rhombohedral LuCuO2 (R-3m, #166)
functional: r2SCAN meta-GGA
crystal density: 7.76 g/cm3
signed distance to the hull of all other phases (positive above): 28 meV/atom
crystal binding energy relative to isolated atoms: 6.05 eV atom⁻¹

triclinic Ag3CuVO4 (P-1, #2)
functional: r²SCAN+rVV10
crystal density: 6.57 g/cm3
crystal binding energy relative to isolated atoms: 4.43 eV atom⁻¹

rhombohedral CsAg3S2 (R-3m, #166)
functional: r2SCAN meta-GGA
computed band gap: 2.04 eV

Ag2BC2 (I4/mmm), on the lattice of Sc2BC2
functional: DFT-LDA
N(E) within ~0.2 eV of EF: 0.609 states/eV per atom

cubic YC6 (Pm-3m, #221), on the lattice of YB6
functional: GGA-PBEsol
N(E) within ~0.2 eV of EF: 0.302 states/eV per atom

Cs3Ta(O2)4 (I-42m)
functional: HSE06 hybrid DFT
computed minimum direct band gap: 5.67 eV
computed band gap with SOC: 5.52 eV

perovskite-type ScRh3B
functional: DFT-LDA
mean atomic volume: 13.2 Å³/atom
observed: volume 13.56 Å³/atom (diffraction)

tetragonal Ag2CuAl (I-4m2, #119)
functional: AM05
E_f: -0.08 eV atom⁻¹

hexagonal TiWC2 (P-6m2, #187)
functional: SevenNet-l3i5 (machine-learned potential)
mean atomic volume: 10.5 Å³/atom

tetragonal V2O5 (P4/nmm, #129)
functional: r²SCAN+rVV10, averaged at 300 K
average effective mass of holes: 2.17 mₑ

rutile SnO2 (P42/mnm), +4.5% biaxial strain in the (001) plane
functional: GGA-PBEsol
softest optical mode frequency at q = 0 (negative if unstable): 135.8 1/cm
κl,avg (300 K): 26.86 W/(m K)
basal-plane (⊥ c) lattice thermal conductivity at room temperature: 17.48 W/(m K)
lattice thermal conductivity κL along c at room temperature: 45.63 W/(m K)
average lattice thermal conductivity of the isotopically pure crystal at room temperature: 28.11 W/(m K)
observed: unstrained SnO2 (P42/mnm): thermal conductivity 30.3 W/(m K) (ceramic, 311 K, 98% SnO2, bulk density 6.62 g/cm3), thermal conductivity 98 W/(m K) (along c, 300 K); unstrained SnO2 (rutile, P42/mnm): thermal conductivity 55 W/(m K) (in the basal plane)

monoclinic Na2WTcO6 (C2/m, #12)
functional: r²SCAN+U
computed minimum direct band gap: 0.60 eV